Cr4Al13Si4 (α, F-43m, 84 atoms per cell) | experimental | unit cell volume 1301 Å³, or 15.49 Å³ per atom
PrBr3 (P63/m, 8 atoms per cell) | experimental | unit cell volume 239.9 Å³, or 29.98 Å³ per atom
CsPuCl4O4 (P21212, 20 atoms per cell, 173 K, diffraction) | experimental | unit cell volume 540.4 Å³, or 27.02 Å³ per atom
RbClO3 (KBrO3 type, R3m, hexagonal axes, Z = 3) | experimental | unit cell volume 262.7 Å³, or 17.51 Å³ per atom
SiO2 (α cristobalite, P41212, Z = 4) | experimental | unit cell volume 170.9 Å³, or 14.24 Å³ per atom
Cu4InYb (AuBe5 type, F-43m, Z = 4, neutron powder diffraction) | experimental | unit cell volume 366.7 Å³, or 15.28 Å³ per atom
CdH4C3SN3Cl (Pbcn, 104 atoms per cell, 296 K, diffraction) | experimental | unit cell volume 1462 Å³, or 14.06 Å³ per atom
LuGeRh (Pnma, 12 atoms per cell, diffraction) | experimental | unit cell volume 212.8 Å³, or 17.73 Å³ per atom
P2Pb8O13 (C2/m, Z = 4, diffraction) | experimental | unit cell volume 1543 Å³, or 16.77 Å³ per atom
Ba2YCu3O7 (Pmmm, Z = 1, diffraction) | experimental | unit cell volume 172.3 Å³, or 13.25 Å³ per atom
Cs5Hg19 (I4/m, 48 atoms per cell, diffraction) | experimental | unit cell volume 1507 Å³, or 31.39 Å³ per atom
ThNi2H2 (P6/mmm, 5 atoms per cell, diffraction) | experimental | unit cell volume 51.25 Å³, or 10.25 Å³ per atom
C6H8O11N10 (P-1, 70 atoms per cell, 296 K, diffraction) | experimental | unit cell volume 713.9 Å³, or 10.20 Å³ per atom
YVSe2O8 (Aem2, Z = 4, 298 K, diffraction) | experimental | unit cell volume 618.6 Å³, or 12.89 Å³ per atom
UPt4Ge12 (filled skutterudite, Im-3, 34 atoms per cell) | experimental | unit cell volume 633.6 Å³, or 18.63 Å³ per atom
FeBO3 (calcite type, R-3c, hexagonal axes, 30 atoms per cell, 773 K, X-ray powder diffraction) | experimental | unit cell volume 275.9 Å³, or 9.20 Å³ per atom
C9H3Cl2NO2S (C2/c, Z = 8, 120 K, diffraction) | experimental | unit cell volume 1888 Å³, or 13.11 Å³ per atom
H14AuC6IN2O2 (Pnma, Z = 4, 153 K, diffraction) | experimental | unit cell volume 1129 Å³, or 10.86 Å³ per atom
Gd2SeO2 (P-3m1, Z = 1, single crystal, single-crystal diffraction) | experimental | unit cell volume 90.25 Å³, or 18.05 Å³ per atom
ErBPd3 (Pm-3m, Z = 1, diffraction) | experimental | unit cell volume 69.99 Å³, or 14.00 Å³ per atom
K2CuCl4(H2O)2 (mitscherlichite, P42/mnm, 26 atoms per cell, single crystal) | experimental | unit cell volume 437.4 Å³, or 16.82 Å³ per atom
MgTi2O4 (spinel, Fd-3m, 56 atoms per cell, powder) | experimental | unit cell volume 608.5 Å³, or 10.87 Å³ per atom
CaSeO4 (I41/a, 24 atoms per cell, synchrotron X-ray powder diffraction) | experimental | unit cell volume 297.2 Å³, or 12.38 Å³ per atom
FeWO4 (P2/c, Z = 2, diffraction) | experimental | unit cell volume 135 Å³, or 11.25 Å³ per atom
ZnSe (F-43m, 8 atoms per cell, 300 K) | experimental | unit cell volume 182.4 Å³, or 22.80 Å³ per atom
YbRe3O12 (P63/m, 32 atoms per cell, diffraction) | experimental | unit cell volume 525.6 Å³, or 16.42 Å³ per atom
EuIr4In2Ge4 (I-42m, 22 atoms per cell) | experimental | unit cell volume 415.1 Å³, or 18.87 Å³ per atom
C6H8O2N3F (P212121, 80 atoms per cell, 150 K, diffraction) | experimental | unit cell volume 713.5 Å³, or 8.92 Å³ per atom
Nd2Zn6Ge3 (P-62m, Z = 1, diffraction) | experimental | unit cell volume 206.2 Å³, or 18.75 Å³ per atom
ZrTiCuO5 (P212121, 32 atoms per cell, 295 K, diffraction) | experimental | unit cell volume 352.4 Å³, or 11.01 Å³ per atom
ZnS (zincblende, F-43m, 8 atoms per cell, 298 K) | experimental | unit cell volume 158.8 Å³, or 19.85 Å³ per atom
Cs2CuCl4 (orthorhombic, Pnma, Z = 4, single crystal, Pnma setting, x-ray diffraction) | experimental | unit cell volume 922.7 Å³, or 32.95 Å³ per atom